First-principles data

compound	symmetry	case	method	remark	result	expt.
SrAlO(BO3)	#56	(110) surface plane, top layer O, then O and Al, from the bulk band edges	HSE	-	valence band maximum below the vacuum level 8.3 eV	-
Sc11Mg9Rh4	#65	-	r²SCAN	-	volume per atom 21 Å³ per atom	-
Rh3PtGa2	#10	biaxially strained by +3% in the (001) plane	WC	-	density of states within about 0.2 eV of the Fermi energy 0.751 states/eV per atom	-
Sr2Ni4GeSi	#164	-	r²SCAN	-	real permittivity ε′ at 633 nm -1.0; imaginary dielectric function ε2(633 nm) 10	-
CoGeF6	#148	-	r2SCAN+U	-	energy separation to the next valence band of the same spin 0.00 eV	-
Sr2YRhO6	#225	-	HSE	-	calculated minimum vertical gap between the valence and conduction bands 1.19 eV	-
Ce(AsO4)F	Pnma	-	r2SCAN with spin–orbit coupling	-	thermopower S (undoped, T = 900 K) 959 uV/K	-
glassy Si31As24Se45	-	-	r2SCAN+rVV10	a learned potential made the glass	harmonic specific heat at 500 K 0.384 J/g·K; harmonic specific heat at 600 K 0.389 J/g·K	-
BaPtCd3	I4mm	on the lattice of BaPtIn3	HSE	-	calculated band-gap energy 0.0 eV	-
C12H12BiCl3N2	#2	-	r2SCAN+rVV10	-	zz component of the Bi electric-field-gradient tensor in its principal axis system 9.92 ×10²¹ V/m²; EFG asymmetry (Bi) 0.61; modulus of the bismuth nuclear quadrupole coupling e²Qq/h 101 MHz; frequency of the uppermost Bi NQR line 16.4 MHz	-
Ca2BiInO6	P21/c	-	r²SCAN	-	modulus of the bismuth nuclear quadrupole coupling e²Qq/h 52.4 MHz; frequency of the uppermost Bi NQR line 8.29 MHz; zz component of the In electric-field-gradient tensor in its principal axis system 2.78 ×10²¹ V/m²; EFG asymmetry (In) 0.81; modulus of the indium nuclear quadrupole coupling e²Qq/h 51.9 MHz; frequency of the uppermost In NQR line 8.18 MHz	-
AgAl5	#10	-	WC	-	density of states within about 0.2 eV of the Fermi energy 0.359 states/eV per atom	-
C17H10Br2O4S	#2	-	r2SCAN+rVV10	-	electron occupation of the 2p subshell per carbon atom 2.7; barycentre of the filled part of the C 2p band referenced to the valence band edge Ev -4.91 eV; electron occupation of the 1s subshell per hydrogen atom 0.7; barycentre of the filled part of the H 1s band referenced to the valence band edge Ev -5.99 eV; electron occupation of the 2p subshell per oxygen atom 4.5; barycentre of the filled part of the O 2p band referenced to the valence band edge Ev -3.70 eV	-
YPt2Ge2	P4/nmm	-	PET-OMat-S (machine-learned potential)	doubtful: it relaxed to a cell whose proportions differ from the given one's by over 8%	ΔHf -0.9 eV per atom	-
amorphous N49Si46B5 at 2.811 g/cm³	-	-	r2SCAN+rVV10	a learned potential made the glass	P -2.8 GPa	-
SrTe2F10	#15	interstitial F (F_i), growth conditions most conducive to defect formation	r2SCAN+rVV10 with HSE06 band edges	-	formation energy E_f of the defect with charge 0 for a Fermi level at the top of the valence band 0.84 eV; formation energy E_f of the defect with charge -1 for a Fermi level at the top of the valence band 3.89 eV	-
Hf3ZrS5Te3	#156	-	optB88-vdW	-	volume per atom 26 Å³ per atom	-
delafossite copper(I) ferrite	#166	-	r2SCAN+U	-	ΔHf -1.3 eV per atom	formation enthalpy = -512.9 kJ/mol (298 K, Kubaschewski's thermochemical tables)
ordered Cs0.75Rb0.25Br2	#8	-	r²SCAN	-	maximum phonon frequency at Γ (simulation cell) 208.9 cm-1; ΔE_mix vs. C2/m CsBr2 and C2/m RbBr2 2.392 meV/atom	-
Pb2Bi2Se2S3	P-3m1	-	r2SCAN+rVV10	-	effective mass of holes in the a–b plane 0.27 m0; c-axis hole effective mass 0.47 m0	-
Ca3Ni6Sb5	Pmmn	-	r²SCAN	-	plasma frequency 3.02 eV; rms electron group velocity at EF 3.43 ×10⁵ m/s; product of resistivity and mean free path 19.8 ×10⁻¹⁶ Ω m²; smallest intraband plasma frequency 1.93 eV; maximum plasma frequency 4.15 eV; figure of merit ρλ along the optimal transport axis 11.3 ×10⁻¹⁶ Ω m²	-
Fr2NiCl6	Fm-3m	(110) surface, 3.6 Å film	GGA-PBEsol	-	calculated band-gap energy 1.0 eV	-
NaInSe2	#227	-	r2SCAN+rVV10	-	elastic shear modulus 31 GPa; Young's modulus E 76 GPa	-
americium monosulfide	#225	-	HSE	-	calculated band gap in one spin channel 3.45 eV	-